Calculated properties

Formula & Space group & System & Functional & Remark & Atomic volume [Å3/atom] & measured \\
\hline
Cl4HRb5 & No. 71 & - & r2SCAN+rVV10 & - & 33.7 & - \\
AgKSe & No. 194 & - & hybrid DFT (HSE06) & - & 28.0 & AgKSe (P4/nmm): volume 25.84 Å³/atom (diffraction) \\
P3SiW & No. 164 & - & r2SCAN+D4 & - & 17.9 & - \\
Fe2Ni9Pt & No. 65 & ε_[001] = +1.5%, uniaxial & DFT (PBEsol) & - & 11.0 & - \\
AgO & P42/mmc & - & r2SCAN+rVV10 & - & 14.3 & AgO (C2/c): volume 13.33 Å³/atom (diffraction) \\
As2Mg2Sr & No. 164 & ε_[0001] = +1.5%, uniaxial & DFT (PBEsol) & - & 24.8 & - \\
BrCl5Cs2KMo & No. 107 & - & DFT (r2SCAN) & - & 32.6 & - \\
In2GaCrBr6 & R-3 & - & r2SCAN+U+rVV10 & - & 30.0 & - \\
CaEuFe4Si4 & No. 65 & -2% equibiaxial strain in (010) & MACE-MPA-0 (machine-learned potential) & - & 15.3 & - \\
Cu3Pt4 & No. 166 & - & r2SCAN+rVV10 & - & 13.7 & - \\
F7LaNb & No. 4 & - & r2SCAN+rVV10 & - & 16.5 & - \\
NbRuCuSn & F-43m & - & DFT (r2SCAN) & - & 15.8 & - \\
Bi3In4Sn4 & No. 2 & - & r2SCAN+rVV10 & - & 28.3 & - \\
Pt3V & No. 221 & ε_[001] = -3%, uniaxial & HISS & - & 14.7 & unstrained Pt3V (Pm-3m): volume 14.59 Å³/atom (diffraction) \\
GaNiSn & No. 216 & - & WC & - & 17.4 & - \\
MnSi2Ti8 & No. 71 & - & DFT (r2SCAN) & - & 15.5 & - \\
KLi4Rb3Te4 & No. 38 & - & DFT (r2SCAN) & - & 32.0 & - \\
AuGaZr & No. 194 & - & OFR2 & - & 17.8 & - \\
Ag3Ba2Sb4Sn & No. 115 & - & r2SCAN+rVV10 & - & 28.4 & - \\
ScCoC2 & Amm2 & - & OFR2 & - & 10.4 & - \\
CrFe2Rh & No. 139 & - & DFT (r2SCAN) & doubtful & 13.0 & - \\
Ca3In12Y & No. 123 & - & DFT (r2SCAN) & - & 25.3 & - \\
Ba2ErNpS6 & No. 14 & - & r2SCAN+rVV10 & - & 26.8 & - \\
ordered BeTe0.75Se0.25 & No. 115 & - & DFT (r2SCAN) & - & 21.2 & - \\
B10Ni9Pd2 & No. 12 & - & DFT (PBEsol) & - & 8.4 & - \\
AgF3 & No. 182 & - & HISS & - & 13.9 & - \\
IrNiSr6 & No. 12 & - & r2SCAN+rVV10 & - & 40.8 & - \\
ordered Li2S0.5Se0.5 & No. 166 & - & DFT (PBEsol) & - & 16.3 & - \\
MgZr & No. 129 & - & DFT (r2SCAN) & - & 23.0 & - \\
Ag2Cl6Zr & No. 148 & - & rVV10 & - & 24.8 & - \\
Se5Ta & No. 63 & -0.5% equibiaxial strain in (100) & HSE06+D3(BJ) & - & 22.8 & - \\
Hf3B2O & P3m1 & - & DFT (r2SCAN) & - & 12.6 & - \\